CaSi2 in P6/mmm, on the lattice of BaSi2 by HSE06 (remark: without LO-TO splitting) -> maximum zone-center phonon frequency (no LO-TO splitting) 442 cm⁻¹ [measured: unstrained CaSi2 (layered Zintl phase, R-3m): highest zone-centre phonon = 415 cm⁻¹ (powder, Raman spectroscopy)]
WNi<sub>5</sub>Zn<sub>4</sub> in #123 by r2SCAN -> W 5d partial density of states at the Fermi level per eV per W atom 0.79, Ni 3d partial density of states at the Fermi level per eV per Ni atom 0.42, Zn 3d partial density of states at the Fermi level per eV per Zn atom 0.011